DFT results

Compound  Space group  Case  Functional  Result  experiment
2H-MoS2  P63/mmc  P on S's site next to interstitial H  HSE06  binding energy (positive if they attract) (between neutral defects) 2.68 eV  -
empressite (AgTe)  -  -  OFR2  volume 26 Å³ per atom  volume = 25.74 Å³/atom (diffraction)